First-principles data

At the PET-OMat-S (machine-learned potential) level, Cs3Au2I (Immm) (-3% uniaxial strain along [001], other dimensions held) (remark: without LO-TO splitting) shows a highest Γ-point phonon frequency of 71 cm^-1.
According to MACE-MPA-0+D3(BJ) (machine-learned potential), the Li-Sc-Ni-Pb compound LiScNiPb (#216) (remark: without LO-TO splitting) has a highest Γ-point phonon frequency of 436 cm^-1.
At the DFT (PBEsol) level, the silver indium bismuth iodide AgIn2BiI6 (#146) (remark: without LO-TO splitting) shows a highest Γ-point phonon frequency of 121 cm^-1.
At the DFT (r2SCAN) level, L12 Rh3V (under uniaxial strain of +1.5% in the [111] direction) (remark: without LO-TO splitting) shows a highest Γ-point phonon frequency of 239 cm^-1.
According to PET-MAD-S 1.6 (machine-learned potential), rock-salt NbC (Fm-3m) (+1.5% uniaxial strain along [111]) (remark: without LO-TO splitting) has a highest Γ-point phonon frequency of 417 cm^-1. Measurements on unstrained NbC (Fm-3m) find a zone-centre TO phonon of 17 THz (zone-centre optical mode, TO and LO not distinguished).
According to DFT (PBEsol), the Y-Cu-Au compound Y10CuAu (#139) (remark: without LO-TO splitting) has a highest Γ-point phonon frequency of 153 cm^-1.
At the DFT (r2SCAN) level, the lithium magnesium aluminum hydride LiMgAl3H12 (#14) (remark: without LO-TO splitting) shows a highest Γ-point phonon frequency of 2021 cm^-1.
According to r²SCAN+rVV10, Ba2SrBi2 (Cmc21) (remark: without LO-TO splitting) has a highest Γ-point phonon frequency of 143 cm^-1.
According to SevenNet-0 (machine-learned potential), the magnesium chromium manganese boride MgCrMn2B4 (#47) (remark: without LO-TO splitting) has a highest Γ-point phonon frequency of 924 cm^-1.
At the DFT (r2SCAN) level, the barium strontium telluride Ba4SrTe5 (#166) (under uniaxial strain of +3.6% in the [0001] direction) (remark: without LO-TO splitting) shows a highest Γ-point phonon frequency of 145 cm^-1.
At the DFT (PBEsol) level, the cesium gold fluoride CsAuF6 (#166) (under biaxial strain of -1% in the (0001) plane) (remark: without LO-TO splitting) shows a highest Γ-point phonon frequency of 617 cm^-1. Measurements on unstrained CsAuF6 (R-3) find a highest zone-centre phonon of 640 cm⁻¹ (powder, infrared absorption).
At the rVV10 level, TiPd2In (Fm-3m) (remark: without LO-TO splitting) shows a highest Γ-point phonon frequency of 175 cm^-1.
According to DFT (r2SCAN), the Rh-Pb compound RhPb2 (#140) (remark: without LO-TO splitting) has a highest Γ-point phonon frequency of 170 cm^-1.
According to DFT (r2SCAN), wurtzite ZnTe (P63mc) (+1% biaxial strain in the (11-20) plane) (remark: without LO-TO splitting) has a highest Γ-point phonon frequency of 175 cm^-1. In the lab, unstrained ZnTe (F-43m) shows a highest zone-centre phonon of 176.8 cm⁻¹ (inelastic neutron scattering at room temperature).
At the DFT (r2SCAN) level, In7Sn2 (P-31m) (+0.8% biaxial strain in the (11-20) plane) (remark: without LO-TO splitting) shows a highest Γ-point phonon frequency of 97 cm^-1.
According to r²SCAN+U, CsMo2O2(PO4)(P2O7) (P2/c) (remark: without LO-TO splitting) has a highest Γ-point phonon frequency of 1221 cm^-1.
According to DFT (r2SCAN), the W-Ni compound WNi4 (#87) (under uniaxial strain of +2.4% in the [110] direction) (remark: without LO-TO splitting) has a highest Γ-point phonon frequency of 270 cm^-1.
According to r²SCAN+U, SrNi3Pd4O12 (Im-3) (remark: has imaginary modes; without LO-TO splitting) has a highest Γ-point phonon frequency of 616 cm^-1.
At the r²SCAN+rVV10 level, the sodium tin chloride NaSn2Cl5 (#58) (remark: without LO-TO splitting) shows a highest Γ-point phonon frequency of 266 cm^-1.
According to DFT-LDA, BaCuP (P-6m2) (remark: without LO-TO splitting) has a highest Γ-point phonon frequency of 258 cm^-1.
At the DFT (r2SCAN) level, the Ca-Au-Ag-Zn compound CaAu2AgZn2 (#164) (remark: without LO-TO splitting) shows a highest Γ-point phonon frequency of 186 cm^-1.
At the DFT (PBEsol) level, HfZr4Ag (P4/mmm) (remark: without LO-TO splitting) shows a highest Γ-point phonon frequency of 185 cm^-1.
At the rVV10 level, Si6H16O4P2 (#2) (remark: without LO-TO splitting) shows a highest Γ-point phonon frequency of 3149 cm^-1.
According to DFT-LDA, Sc3AlSi2 (Immm) (+3.38% shear strain between [100] and [010]) (remark: without LO-TO splitting) has a highest Γ-point phonon frequency of 394 cm^-1.